We ran r2SCAN+rVV10 on amorphous Si46C25N19H10 at 2.580 g/cm³ (remark: a learned potential made the glass) and found that its phonon heat capacity C_v(500 K) in the harmonic approximation is 1.04 J/(g K) and its phonon heat capacity C_v(600 K) in the harmonic approximation is 1.11 J/(g K).
When monoclinic cesium manganese iodide Cs2Mn3I8 (space group C2/m, no. 12) is calculated with r2SCAN+U+rVV10, the energy above hull (E_hull) is 70 meV/atom, the density is 4.28 g cm⁻³ and the DFT+SOC formation energy is -1.077 eV per atom.
When the 99Ru Mössbauer resonance in rhombohedral Zr-Ru-Al compound Zr2RuAl3 (space group R-3m, no. 166) is calculated with r2SCAN meta-GGA, the Ru Mössbauer isomer shift with respect to ruthenium metal is -0.19 mm/s, the Ru quadrupole coupling constant is 0.34 mm/s, the EFG tensor eigenvalue V_zz for Ru is 4.42 ×10²¹ V/m² and the (V_xx − V_yy)/V_zz at the Ru site is 0.00.
We ran r2SCAN meta-GGA on orthorhombic lanthanum palladium arsenide La2Pd8As (space group Amm2, no. 38) and found that its bulk elastic modulus is 125 GPa.
We ran r2SCAN meta-GGA on trigonal La-Y-Pd-Ga compound LaYPd2Ga2 (space group P-3m1, no. 164) and found that its 11 component of the elastic stiffness tensor in Voigt notation is 145 GPa, its 12 component of the elastic stiffness tensor in Voigt notation is 97.9 GPa, its 13 component of the elastic stiffness tensor in Voigt notation is 67.4 GPa, its 33 component of the elastic stiffness tensor in Voigt notation is 74.4 GPa, its 44 component of the elastic stiffness tensor in Voigt notation is 14.4 GPa and its 14 component of the elastic stiffness tensor in Voigt notation is 4.1 GPa.
We ran r2SCAN+U+rVV10 on monoclinic calcium silver manganese chloride Ca2AgMnCl8 (space group P2/m, no. 10) and found that its volume is 25 Å³/atom.
When tetragonal Ni-Zn-Sn compound Ni9ZnSn2 (space group P4/mmm, no. 123) is calculated with r2SCAN meta-GGA, the shear elastic modulus is 84.1 GPa, the E is 220 GPa, the Poisson's ratio is 0.30, the density is 9.54 g cm⁻³, the bulk modulus B is 188 GPa and the universal elastic anisotropy (A_U) is 0.72.
We ran r2SCAN with HSE06 band edges on N on As's site in IrSbAs (space group P21/c) (in the growth that favours it most) (remark: further charges may be stable) and found that its formation energy with the Fermi level at midgap is 3.46 eV.
We ran r2SCAN meta-GGA on orthorhombic copper gold silicide Cu5Au6Si (space group Immm, no. 71) and found that its ε′(633 nm) is -12 and its ε″(633 nm) is 7.5.
When hexagonal Cu2Ca2SiGe (space group P-6m2, no. 187) (lattice fixed to that of Ca2Zn2SiGe) is calculated with DFT (PBEsol), the ⟨d_NN⟩ is 2.673 Å and the mean distance d_avg of the 3 nearest atoms from the Cu site is 2.435 Å.
When orthorhombic Sr6Si2Bi (space group Immm, no. 71) is calculated with r2SCAN meta-GGA, the d_NN(Si–Si) is 2.42 Å, the nearest-neighbour bond length d(Sr–Si) is 3.18 Å and the nearest-neighbour bond length d(Sr–Bi) is 3.52 Å.
When La2Cu4AlGe3 (space group P-4m2) is calculated with r2SCAN meta-GGA, the nearest-neighbour bond length d(Cu–Ge) is 2.46 Å, the nearest-neighbour bond length d(Cu–Al) is 2.50 Å and the nearest-neighbour bond length d(La–Ge) is 3.19 Å.
When rhombohedral indium tin sulfide In4SnS8 (space group R3m, no. 160) is calculated with r2SCAN + SOC (remark: The undoped crystal's own electrons and holes change the coefficient by 10 μV/K or more up to 10¹⁸ per cm³ at 600 K and up to 10¹⁹ at 900 K, and the second set's often at heavier doping and lower temperature too. Those values, of which some even have their sign reversed, hang on the gap, and on giving electrons and holes the same relaxation time. r2SCAN usually makes a gap too narrow. HSE06 gives these bands a gap of 1.26 eV), the S_undoped(600 K) with DOS scattering is -539 μV/K and the S_undoped(900 K) with DOS scattering is -332 μV/K.
When MgCoRhSn (space group F-43m) is calculated with r2SCAN meta-GGA, the cobalt 3d occupation number per atom is 8.0, the occupied Co 3d band centre relative to E_F is -1.85 eV, the rhodium 4d occupation number per atom is 8.7, the occupied Rh 4d band centre relative to E_F is -2.54 eV, the tin 5s occupation number per atom is 1.4 and the occupied Sn 5s band centre relative to E_F is -8.54 eV.
We ran r2SCAN+rVV10 on Fr2Ga2SeS3 (space group P1) and found that its hole effective mass at 17° from the normal to the bc plane is 2.0 m_0, its hole effective mass along a direction 13° from [1−1−1] is 2.3 m_0 and its hole effective mass along a direction 5° from [01−1] is 8.4 m_0.
When monoclinic Nb2Ta2Se3S3 (space group Pm, no. 6) is calculated with r2SCAN meta-GGA, the polycrystalline shear wave velocity is 2.496 km/s and the θ_D^el is 307.1 K.
We ran HSEsol on LiSn2As2 (space group R-3m) and found that its volume is 23 Å³/atom.
We ran HSE06 hybrid DFT on Ge5As2Te8 (space group P-3m1) and found that its theoretical electronic band gap is 0.2 eV.
We ran r2SCAN meta-GGA on orthorhombic W-Rh-Pt compound WRhPt (space group Imm2, no. 44) and found that its volume-normalized absorption cross section of a small nanosphere in water (400–700 nm) is 7.1 μm²/μm³ and its volume-normalized absorption cross section of a small nanosphere in water (700–1350 nm) is 3.3 μm²/μm³.
We ran r2SCAN meta-GGA on hexagonal Fe-In-Sn compound Fe3InSn5 (space group P6/mmm, no. 191) and found that its unsigned on-site spin magnetic moment (Fe, w/ SOC) is 2.63 μB and its total spin moment (SOC included) is 7.26 μB per formula unit.
When beta1-ZnNi (space group P4/mmm, no. 123) is calculated with r2SCAN meta-GGA, the volume is 12 Å³/atom. In the lab, it shows a volume of 12.19 Å³/atom (diffraction).
We ran r2SCAN meta-GGA on Mg3Ru3Ge2Si (space group P-62m) and found that its reflectance (λ = 450 nm) is 47 %, its reflectance (λ = 550 nm) is 47 %, its reflectance (λ = 633 nm) is 47 % and its reflectance (λ = 650 nm) is 47 %.
When the point defect N_O in monoclinic VK3O3S (space group P2_1/m, no. 11) (Wyckoff 2e, x = 0.69, y = 0.25, z = 0.52) is calculated with r2SCAN with HSE06 band edges (remark: further charges may be stable), the number of unpaired electrons in the 0 charge state is 1 and the number of unpaired electrons in the -1 charge state is 0.00.
When triclinic C20H11ClN2O2 (space group P-1, no. 2) is calculated with r2SCAN+rVV10, the E_f is -0.1 eV per atom.